Computed values

Ca2PdGe (space group Amm2)
functional: PET-MAD-S 1.6 (machine-learned potential)
Hill shear modulus: 20.81 GPa
E_VRH: 54.57 GPa
ν (Hill average): 0.311
longitudinal sound velocity v_l (polycrystalline): 4.201 km s⁻¹
polycrystalline shear wave velocity: 2.200 km s⁻¹
Debye temperature (elastic): 250.5 K

Sr2Pd7Al12 (space group P-6)
functional: r²SCAN
spectral width of the indefinite-permittivity range: 0.00 eV
mean ε2 over 800–2500 nm (interband only, no Drude term): 37

ordered Hg₀.₄Zn₀.₆S (space group R3m)
functional: MS0
computed energy gap: 0.91 eV

BaCa₂Si₃O₉ (space group P1̄)
functional: r²SCAN
elastic constant C11: 165 GPa
elastic constant C12: 58.4 GPa
elastic constant C13: 49.9 GPa
elastic constant C22: 132 GPa
elastic constant C23: 46.7 GPa
elastic constant C33: 177 GPa

LiPbP₃O₉ (space group P1̄), at 300 K
functional: r²SCAN
v_median of heat carriers along the axis of largest κ: 1.6 km s⁻¹

GdYS₂F₂ (space group P4mm)
functional: r²SCAN
electron effective mass m*: 0.44 m_e

Zn3Al5SiSb3Te4 (space group Pm), wavelength: 248
functional: HSE06 with independent particles
HSE06 absorption coefficient at 248 nm: 145.31 per μm
electronic contribution to the relative permittivity from HSE06 bands at the independent-particle level: 8.42

Ca/4H-SiC(0001)
functional: r²SCAN
interface energy: 1.16 J/m2

amorphous Hf2Si2O5N2, Zn on Si's site, mean over sites, Fermi level at the valence band's top, against hcp Zn and Si
functional: r²SCAN
remark: the same calculation in HSE06 failed its lab check in oxides; a learned potential made the glass
E_f (q = 0): 6.23 eV
E_f (q = -1): 6.81 eV
E_f (q = -2): 7.65 eV

cadmium diphosphide (space group P6₃/mmc)
functional: MACE-MPA-0 (machine-learned potential)
remark: doubtful: it relaxed to a cell whose proportions differ from the given one's by over 8%; without LO-TO splitting
highest optical phonon frequency at Γ: 441 cm⁻¹
observed: CdP2 (P43212): highest zone-centre phonon = 465.7 cm⁻¹ (single crystal, infrared reflectance)

YbCuSi (101̄0) (space group P6₃/mmc), top layer a half-occupied layer of CuSi, then a half-occupied layer of CuSi and 2 Yb
functional: r²SCAN
surface energy per unit area: 1.65 J/m2

Hf₃CoIn (space group P2₁/m)
functional: r²SCAN
V_zz(Co): -2.73 ×10²¹ V/m²
asymmetry parameter η of the Co EFG tensor: 0.20
abs(C_Q) for Co: 27.8 MHz
position of the highest-frequency peak in the cobalt NQR spectrum: 5.93 MHz
V_zz(In): 11.3 ×10²¹ V/m²
asymmetry parameter η of the In EFG tensor: 0.89